Simulation summary

NaAlSi3O8 (space group P-1), at 300 K by r2SCAN meta-GGA => κ<sub>L</sub>,b 2.0 W m-1 K-1, κ<sub>ph</sub> ∥ c 1.9 W m-1 K-1; vs experimental value: thermal conductivity 2.35 W/(m K) (at 300 K), thermal conductivity 2.37 W/(m K) (albite, average over directions)
La<sub>3</sub>CuGeSe<sub>7</sub> (space group P6<sub>3</sub>), at 300 kelvin by r2SCAN+rVV10 => phonon frequency below which 50% of the heat is carried for a grain size of 100 nm 37 1/cm, phonon frequency below which 90% of the heat is carried for a grain size of 100 nm 94 1/cm
V<sub>6</sub>O<sub>13</sub> (space group C2/m), (001) face, outermost layer 2 O, subsurface O by r2SCAN meta-GGA => direction-averaged surface stress (tensile positive) 3.8 N/m
Cu<sub>4</sub>SnP<sub>10</sub> (space group R3m), H<sub>i</sub> defect by r2SCAN with HSE06 band edges => zero-phonon line energy E<sub>ZPL</sub> for capture of a hole by the defect with charge 0 0.77 eV, d<sub>FC</sub> (hole capture, initial charge state 0) 0.14 eV, emission maximum assuming radiative hole capture by a center of charge 0 0.63 eV, FWHM at 300 K of the luminescence from hole capture by a centre of charge 0 0.20 eV
MgPSe<sub>2</sub>S (space group C2/m), holes by HSE06+SOC => absolute Seebeck coefficient S(T = 300 K) at doping level N = 1e+18 cm⁻³ 579 μV K⁻¹, absolute Seebeck coefficient S(T = 300 K) at doping level N = 1e+19 cm⁻³ 382 μV K⁻¹, absolute Seebeck coefficient S(T = 300 K) at doping level N = 1e+20 cm⁻³ 191 μV K⁻¹, absolute Seebeck coefficient S(T = 300 K) at doping level N = 1e+21 cm⁻³ 46 μV K⁻¹
TlTb<sub>4</sub>Te<sub>3</sub> (space group P2/c) by r2SCAN+rVV10 => enthalpy of formation -1.4 eV per atom
CaMgAgY (space group F-43m) by PET-OMat-S (machine-learned potential) (remark: without LO-TO splitting) => maximum zone-center phonon frequency (no LO-TO splitting) 216 1/cm
MgRhPtGa (space group F-43m) by r2SCAN meta-GGA => Rh-4d N(E<sub>F</sub>) per eV per Rh atom 0.91, Pt-5d N(E<sub>F</sub>) per eV per Pt atom 0.38, Ga-4s N(E<sub>F</sub>) per eV per Ga atom 0.032, Ga-4p N(E<sub>F</sub>) per eV per Ga atom 0.39